Calculated properties

Within DFT-HSE06, AuZnCuF6 [#15] is found to have a calculated electronic band gap of 2.91 eV. thenardite-type Ag2SO4 was studied in r2SCANh, where its calculated electronic band gap equals 2.68 eV. As measured, it has an optical gap of 3.86 eV (at room temperature, by diffuse reflectance, on a polycrystalline sample).